Compound & Space group & Case & Functional & Remark & V/N [Å^3/atom] & lab value \\
\hline
LaZn4 & Cmcm & - & DFT (r2SCAN) & - & 19.4 & volume = 20.01 Å³/atom (296 K, diffraction) \\
TiGe3O8 & C2/m & - & PET-OMat-S (machine-learned potential) & - & 10.0 & - \\
Ho2Al3Si2 & C2/m & - & DFT (r2SCAN) & - & 18.7 & volume = 18.62 Å³/atom (diffraction) \\
Ca3Cu4Ga2 & C2/m & - & DFT (r2SCAN) & - & 19.8 & - \\
HfNbInC & P63mc & - & DFT (r2SCAN) & - & 16.6 & - \\
isoferroplatinum (FePt3) & - & uniaxial strain ∥ [111]: +0.8% & MACE-MPA-0 (machine-learned potential) & not the ground state & 15.0 & unstrained FePt3 (Pm-3m): volume = 14.42 Å³/atom (diffraction) \\
PrCrB4 & Pbam & - & DFT (r2SCAN) & - & 10.7 & - \\
GaAlN2 & C2/m & - & DFT-LDA & - & 10.3 & - \\
Hg3Zn3S4Te2 & P3m1 & - & PET-OMat-S (machine-learned potential) & - & 26.3 & - \\
Y5ZnSe4 & I4/m & - & DFT (r2SCAN) & - & 24.3 & - \\
Cs2TcBr2Cl4 & C2/m & - & r2SCAN+rVV10 & - & 30.3 & - \\
chalcopyrite CdSiAs2 & I-42d & +1% biaxial strain in the (100) plane & HISS & - & 23.8 & - \\